Calculated properties

Within HSE06, CaMgTl2Cl6 (#148) is found to have an E_form of -1.81 eV per atom.
Na2AgBiBr6 (#146) was studied in HSE06, where its theoretical minimum vertical gap between the valence and conduction bands equals 3.77 eV, its theoretical band gap with SOC equals 2.56 eV and its theoretical minimum direct band gap with spin-orbit coupling equals 2.77 eV.
Within r2SCAN-L, CuCN2 (P63/mmc) is found to have a V/N of 10.2 Å³ per atom. In the lab, CuCN2 (Cmcm) shows a volume of 10.86 Å³/atom (diffraction).
Ag4AuGa3 (I4/mmm) was studied in r2SCAN, where its interband part of Im ε(ω) at a photon energy of 3 eV equals 5.0 and its interband part of Im ε(ω) at a photon energy of 5 eV equals 4.8.